Within r2SCAN, La5Pt6 (Cmmm) is found to have a N(E_F) of 0.66 per eV per atom.
Within r2SCAN+rVV10, P63mc MoN(10-10) on Fd-3m MgAl2O4(100) is found to have a closest atomic contact across the interface of 1.85 Å.
Within r2SCAN, NbNiB3 (Cmcm) is found to have a Nb 4d partial density of states at the Fermi level per eV per Nb atom of 0.61, a Ni 3d partial density of states at the Fermi level per eV per Ni atom of 1.04 and a B 2p partial density of states at the Fermi level per eV per B atom of 0.16.
Zr3In (P63/mmc) was studied in PBEsol, where its lowest optical phonon frequency at Γ (imaginary shown as negative) equals 84.42 cm⁻¹.
Within r2SCAN+rVV10, melt-quenched amorphous Ta15.8La9.5Nb3.5Ti2.9O68.3 (remark: a learned potential made the glass) is found to have a clamped-ion relative permittivity of 4.36 and an ε(0) of 23.0.
Within HSE06, a tantalum-on-aluminum substitution in melt-quenched amorphous AlN (averaged over sites) (remark: this method failed its lab check in oxides; a learned potential made the glass) is found to have a (+2/+1) defect level above the top of the valence band of 2.11 eV, a (+2/+1) defect level below the bottom of the conduction band of 1.41 eV, a (+1/0) defect level above the top of the valence band of 2.51 eV, a (+1/0) defect level below the bottom of the conduction band of 1.01 eV and a (0/−1) defect level above the top of the valence band of 3.15 eV.
Electrons in the conduction band of Cu4SnP10 (R3m) was studied in HSE06 + SOC, where its peak τ-scaled power factor σS²/τ at room temperature equals 11 ×10¹⁰ W/(m K² s), its peak τ-scaled power factor σS²/τ at 600 K equals 36 ×10¹⁰ W/(m K² s) and its peak τ-scaled power factor σS²/τ at 900 K equals 63 ×10¹⁰ W/(m K² s).
Within r2SCAN, HfZrAg2 (P4mm) (remark: metallic, and in good metals electrons carry most of the heat) is found to have a κ_e (Wiedemann–Franz, 300 K) of 44 W m⁻¹ K⁻¹, a B/G of 2.29, a longitudinal wave speed c_L of 4.32 km s⁻¹, a transverse sound velocity of 2.27 km s⁻¹, a v_m of 2.54 km s⁻¹, a Debye temperature of 280 K and a minimum lattice contribution to the thermal conductivity of 0.68 W m⁻¹ K⁻¹.
Ca2CoNi3As4 (P-4m2) was studied in r2SCAN, where its resistivity–mean free path product along the worst axis equals 32.7 ×10⁻¹⁶ Ω m² and its spin polarization of the current equals 23 %.
Within r2SCAN, the (100) surface of ZnBeS2 (Pna21) (top layer ZnBeS2, then ZnBeS2) is found to have an outward displacement of the outermost S atoms relative to the slab centre of 0.10 Å, an outward displacement of the outermost Be atoms relative to the slab centre of -0.49 Å and an outward displacement of the outermost Zn atoms relative to the slab centre of -0.43 Å.
La8NiRh5 (I-4) was studied in r2SCAN, where its elastic stiffness C16 equals -0.1 GPa.
ScTiN (Pnma) was studied in r2SCAN, where its Bader volume averaged over Sc sites equals 11.8 Å^3, its Bader volume averaged over Ti sites equals 17.8 Å^3 and its Bader volume averaged over N sites equals 13.2 Å^3.
spinel MgCr2O4 was studied in r2SCAN0, where its spin moment per Cr atom equals 2.47 μB. When it is measured, the ordered moment is 2.2 μB (spinel, for Cr).
Within r2SCAN+rVV10, LaSnTe3 (C2/m) is found to have an E above hull of 111 meV atom⁻¹, a cohesive energy E_c of 4.03 eV per atom, a density ρ of 5.99 g/cm3 and a formation energy with SOC of -0.980 eV per atom.
Within r2SCAN+U+rVV10 shifted to the HSE06 gap, WBr2Cl2 (C2/m) is found to have a computed absorption onset relative to the band gap of 0.29 eV, an optical absorption edge at 10 μm⁻¹ (direct transitions only) of 2.44 eV, a coefficient of direct absorption for 589 nm light of 0.023 per μm and a photovoltaic efficiency limit of a 0.5 μm film from direct optical transitions of 15.0 %.
CrB-type ThPt was studied in isotropic Eliashberg theory in r2SCAN, where its superconducting critical temperature T_c (isotropic Migdal–Eliashberg, r2SCAN) equals 0.0 K. Measurements on it find a superconducting temperature of 0.44 K (B_f).
Within r2SCAN, SrCaTi2Ge2O10 (P21) is found to have an E above hull of 0.0 meV atom⁻¹, a cohesive energy E_c of 5.95 eV per atom and a density ρ of 4.41 g/cm3.
Ni3TlPbS2 (R-3m) was studied in r2SCAN (remark: the magnetic order is undecided), where its magnetization M equals 0.10 μ_B/atom.
Y2NiPdGa4 (Amm2) was studied in r2SCAN, where its Y 4d partial density of states at the Fermi level per eV per Y atom equals 0.63, its Ni 3d partial density of states at the Fermi level per eV per Ni atom equals 0.38, its Pd 4d partial density of states at the Fermi level per eV per Pd atom equals 0.15, its Ga 4s partial density of states at the Fermi level per eV per Ga atom equals 0.025 and its Ga 4p partial density of states at the Fermi level per eV per Ga atom equals 0.26.
pyrochlore Gd2Sn2O7(110)/orthorhombic Sc2S3(001) was studied in r2SCAN+rVV10, where its work per unit area to separate the interface into two free surfaces equals 0.899 J m⁻², its closest atomic contact across the interface equals 2.04 Å and its interface dipole barrier equals -0.941 eV.
Within r2SCAN, a ruthenium-on-vanadium substitution in C15 Laves phase TaV2 (substituted fraction x = 1/16) is found to have a substitution energy of -2.08 eV.
Within r2SCAN, LaFe2SiN (Cmcm) is found to have a La 5d partial density of states at the Fermi level per eV per La atom of 0.038, a La 4f partial density of states at the Fermi level per eV per La atom of 0.011, a Fe 3d partial density of states at the Fermi level per eV per Fe atom of 0.15, a Si 3p partial density of states at the Fermi level per eV per Si atom of 0.025 and a N 2p partial density of states at the Fermi level per eV per N atom of 0.027.
Cd5S3Te2 (I-4m2) was studied in HSE06, where its computed band gap E_g equals 1.37 eV. Experimentally, CdS0.6Te0.4 (alloy) has an optical gap of 1.54 eV (film, direct allowed transition, Tauc plot).
Rb3Li2GaF9 (P-3m1) was studied in r2SCAN, where its spontaneous magnetization equals 0.057 T and its spin polarisation at the Fermi level equals -100 %.
Within r2SCAN+rVV10, Pb2AsI (R-3m) is found to have a lightness (L*) of 78, a CIELAB a* of -1, a yellowness (b*) of -5 and a C* (CIELAB color) of 5.
FeAlF6 (R-3) was studied in r2SCAN+U, where its mean onsite force constant of the iron atoms equals 343 N/m, its mean onsite force constant of the aluminum atoms equals 372 N/m and its mean onsite force constant of the fluorine atoms equals 156 N/m.
CaO (biaxial ε_∥ = -1.6%, (111) plane) was studied in PBEsol, where its mean atomic volume equals 13.2 Å³ per atom. Experimentally, unstrained CaO (Fm-3m) has a volume of 13.92 Å³/atom (300 K, diffraction).
Within r2SCAN, YCo2GeN (Cmcm) is found to have a Bader volume averaged over Y sites of 13.5 Å^3, a Bader volume averaged over Co sites of 12.3 Å^3, a Bader volume averaged over Ge sites of 16.2 Å^3 and a Bader volume averaged over N sites of 12.2 Å^3.
MgZnTe2 (Pmn21) (calculated at 300 K) was studied in r2SCAN+rVV10, where its lattice contribution to the thermal conductivity along a within one grain of size 100 nm equals 5.1 W m⁻¹ K⁻¹, its intragrain lattice thermal conductivity along b for a grain size of 100 nm equals 3.9 W m⁻¹ K⁻¹ and its lattice thermal conductivity κ_L of an individual 100 nm crystallite along the c axis equals 3.9 W m⁻¹ K⁻¹.
Interstitial O in V2Te2O9 (P21/c) (in the growth that favours it most) was studied in r2SCAN with HSE06 band edges (remark: further charges may be stable), where its E_form at the VBM (q = +4) equals -1.28 eV, its E_form at the VBM (q = +1) equals 1.59 eV and its E_form at the VBM (q = 0) equals 2.27 eV.
Ac3I2O10 (I4/mmm) was studied in r2SCAN, where its N(E_F) equals 0.12 per eV per atom.
Ba2SnPbO6 (R3) was studied in TM, where its hole effective mass (harmonic mean over directions) equals 2.567 m0.